Simulation summary

PBEsol gives ZrIn [P4/nmm] (on the lattice of ZrAg) an electronic density of states near the Fermi level (within about 0.2 eV) of 1.177 states/eV per atom, a ⟨v_F⟩ of 3.032 10⁵ m/s, a direction-averaged Drude plasma frequency of 4.514 eV, a bare in-plane plasma frequency ω_p,ab of 4.926 eV, an unscreened plasma frequency along c of 3.551 eV and a product of resistivity and electron mean free path, averaged over directions of 9.793 10⁻¹⁶ Ω m².

r2SCAN gives hexagonal WReSe4 [P-6m2, no. 187] (pressurized to 2 GPa) an electronic density of states near the Fermi level (within about 0.2 eV) of 0.518 states/eV per atom.

rSCAN gives the (0001) hcp Mg surface [P63/mmc, no. 194] (12.8 Å thick film) (remark: doubtful: the k-mesh, or the interpolation on it, may be too coarse) an electronic density of states near the Fermi level (within about 0.2 eV) of 0.433 states/eV per atom.

vdW-DF-cx predicts that A15 Nb3Sn [Pm-3n] has an electronic density of states near the Fermi level (within about 0.2 eV) of 1.496 states/eV per atom.

PBE gives the (010) orthorhombic Nb6AsP5 surface [Imm2, no. 44] (15.0 Å thick film) an electronic density of states near the Fermi level (within about 0.2 eV) of 0.442 states/eV per atom.

r2SCAN gives tetragonal VZr2N3 [I4/mmm, no. 139] (remark: not the ground state) an electronic density of states near the Fermi level (within about 0.2 eV) of 0.324 states/eV per atom, an electron spin polarization in an energy window around E_F of 31.83 % and a maximum site-projected spin moment of 1.863 μ_B.

PBEsol predicts that TiCuAl2 [P-6m2] has an electronic density of states near the Fermi level (within about 0.2 eV) of 0.449 states/eV per atom, a ⟨v_F⟩ of 3.971 10⁵ m/s, a Hill shear modulus of 73.78 GPa, an isotropic Young's modulus in the Voigt–Reuss–Hill (VRH) scheme of 183.2 GPa, an elastic constant C11 of 187.2 GPa and an elastic constant C12 of 71.09 GPa.

PBEsol gives orthorhombic TiTa3 [Cmmm, no. 65] an electronic density of states near the Fermi level (within about 0.2 eV) of 1.594 states/eV per atom, a ⟨v_F⟩ of 3.467 10⁵ m/s, a direction-averaged Drude plasma frequency of 6.561 eV and a product of resistivity and electron mean free path, averaged over directions of 5.355 10⁻¹⁶ Ω m².

PBEsol gives hcp Ag [P63/mmc] (+1% biaxial strain in the (0001) plane, other dimensions held) an electronic density of states near the Fermi level (within about 0.2 eV) of 0.292 states/eV per atom, a ⟨v_F⟩ of 12.84 10⁵ m/s, a direction-averaged Drude plasma frequency of 8.954 eV, a bare in-plane plasma frequency ω_p,ab of 8.925 eV, an unscreened plasma frequency along c of 9.010 eV and a product of resistivity and electron mean free path, averaged over directions of 8.315 10⁻¹⁶ Ω m². Measurements on unstrained Ag (Fm-3m) find a plasma energy of 9 eV and a plasma energy of 9.2 eV (optical constants).

PBEsol gives La2Rh2In [P4/mbm] (on the lattice of La2Rh2Cd) an electronic density of states near the Fermi level (within about 0.2 eV) of 0.593 states/eV per atom.

TPSS predicts that cubic Mo3Ni [Pm-3m, no. 221] has an electronic density of states near the Fermi level (within about 0.2 eV) of 0.824 states/eV per atom and a ⟨v_F⟩ of 5.325 10⁵ m/s.

WC gives rhombohedral IrPt [R-3m, no. 166] an electronic density of states near the Fermi level (within about 0.2 eV) of 1.340 states/eV per atom and a ⟨v_F⟩ of 4.805 10⁵ m/s.

LDA gives orthorhombic AuBr [Cmcm, no. 63] an electronic density of states near the Fermi level (within about 0.2 eV) of 0.211 states/eV per atom and a ⟨v_F⟩ of 3.720 10⁵ m/s.

PBEsol predicts that Pb2ZnSe2Te [I4/mmm] (on the lattice of Pb2SnSe2Te) has an electronic density of states near the Fermi level (within about 0.2 eV) of 0.254 states/eV per atom.

LDA predicts that a freestanding sheet of CoO2 has an electronic density of states near the Fermi level (within about 0.2 eV) of 0.841 states/eV per atom, an electron spin polarization in an energy window around E_F of -57.50 % and a maximum site-projected spin moment of 0.675 μ_B.

r2SCAN gives Zn2Pb [Fm-3m] an electronic density of states near the Fermi level (within about 0.2 eV) of 0.259 states/eV per atom and a ⟨v_F⟩ of 11.35 10⁵ m/s.

r2SCAN gives body-centered cubic Li (pressurized to 2 GPa) an electronic density of states near the Fermi level (within about 0.2 eV) of 0.423 states/eV per atom, a ⟨v_F⟩ of 9.219 10⁵ m/s, a direction-averaged Drude plasma frequency of 7.259 eV and a product of resistivity and electron mean free path, averaged over directions of 8.879 10⁻¹⁶ Ω m². When Li (Im-3m) at ambient pressure is measured, the plasma energy is 6.4 eV (Drude fit to optical data).

r2SCAN predicts that the (100) tetragonal YNi2Si2 surface [I4/mmm, no. 139] (3.9 Å thick film) has an electronic density of states near the Fermi level (within about 0.2 eV) of 0.659 states/eV per atom.

r2SCAN gives CaF2-type CoSi2 (under uniaxial strain of -1% in the [110] direction) an electronic density of states near the Fermi level (within about 0.2 eV) of 0.320 states/eV per atom, a ⟨v_F⟩ of 7.869 10⁵ m/s, a strain energy E_s of 0.833 meV/atom and a uniaxial tensile stress (negative in compression) of -2.147 GPa.

PBEsol predicts that the (010) surface of Th2SiGe [Pmc21] (11.7 Å film) has an electronic density of states near the Fermi level (within about 0.2 eV) of 0.908 states/eV per atom.

PBE predicts that CsCl-type TaMo has an electronic density of states near the Fermi level (within about 0.2 eV) of 0.638 states/eV per atom, a direction-averaged Drude plasma frequency of 7.856 eV and a product of resistivity and electron mean free path, averaged over directions of 6.943 10⁻¹⁶ Ω m².

r2SCAN gives ZrHfCN [P4/mmm] an electronic density of states near the Fermi level (within about 0.2 eV) of 0.222 states/eV per atom, a ⟨v_F⟩ of 9.035 10⁵ m/s, a Hill shear modulus of 196.3 GPa, an isotropic Young's modulus in the Voigt–Reuss–Hill (VRH) scheme of 469.5 GPa, an elastic constant C11 of 509.7 GPa and an elastic constant C12 of 146.9 GPa.

PBEsol gives cubic antiperovskite MgCNi3 (-2% (001) biaxial strain) an electronic density of states near the Fermi level (within about 0.2 eV) of 0.842 states/eV per atom, a direction-averaged Drude plasma frequency of 3.451 eV, a bare in-plane plasma frequency ω_p,ab of 3.460 eV, an unscreened plasma frequency along c of 3.432 eV, a product of resistivity and electron mean free path, averaged over directions of 10.65 10⁻¹⁶ Ω m² and a product of resistivity and electron mean free path in the ab plane of 10.80 10⁻¹⁶ Ω m². In the lab, unstrained MgCNi3 (Pm-3m) shows a plasma energy of 2.11 eV (polycrystal, 300 K, Drude-Lorentz fit to infrared conductivity).

PBE gives tetragonal Al3NSb2 [I-4m2, no. 119] an electronic density of states near the Fermi level (within about 0.2 eV) of 0.215 states/eV per atom.

PBEsol predicts that hexagonal Nb3ZrN4 [P-6m2, no. 187] has an electronic density of states near the Fermi level (within about 0.2 eV) of 0.216 states/eV per atom, a Hill shear modulus of 197.7 GPa, an isotropic Young's modulus in the Voigt–Reuss–Hill (VRH) scheme of 491.7 GPa, an elastic constant C11 of 591.0 GPa, an elastic constant C12 of 195.2 GPa and an elastic constant C13 of 163.9 GPa.

LDA gives monoclinic PdPtCo2O4 [C2/m, no. 12] (+2% (010) biaxial strain) an electronic density of states near the Fermi level (within about 0.2 eV) of 0.207 states/eV per atom and an avg. in-plane stress (+ = tension) of 10.58 GPa.

r2SCAN predicts that cubic LaMg2 [Fd-3m, no. 227] (fixed LaAl2 cell) has an electronic density of states near the Fermi level (within about 0.2 eV) of 0.570 states/eV per atom.

PBEsol predicts that cubic ScIn3 [Pm-3m, no. 221] (fixed LaIn3 cell) (remark: doubtful) has an electronic density of states near the Fermi level (within about 0.2 eV) of 0.530 states/eV per atom.

LDA gives RuCoNiAl3 [P4mm] (on the lattice of RuIrNiAl3) an electronic density of states near the Fermi level (within about 0.2 eV) of 0.417 states/eV per atom.

r2SCAN predicts that AlB2-type TaB2 [P6/mmm, no. 191] has an electronic density of states near the Fermi level (within about 0.2 eV) of 0.320 states/eV per atom, a ⟨v_F⟩ of 9.096 10⁵ m/s, a direction-averaged Drude plasma frequency of 9.356 eV, a bare in-plane plasma frequency ω_p,ab of 9.228 eV, an unscreened plasma frequency along c of 9.607 eV and a product of resistivity and electron mean free path, averaged over directions of 5.707 10⁻¹⁶ Ω m².

PBEsol predicts that trigonal NiCuSn [P3m1, no. 156] has an electronic density of states near the Fermi level (within about 0.2 eV) of 0.561 states/eV per atom, a ⟨v_F⟩ of 5.688 10⁵ m/s, a direction-averaged Drude plasma frequency of 6.330 eV, a bare in-plane plasma frequency ω_p,ab of 6.350 eV, an unscreened plasma frequency along c of 6.290 eV and a product of resistivity and electron mean free path, averaged over directions of 8.262 10⁻¹⁶ Ω m².

PBE predicts that A15 Mo3Ga has an electronic density of states near the Fermi level (within about 0.2 eV) of 0.448 states/eV per atom.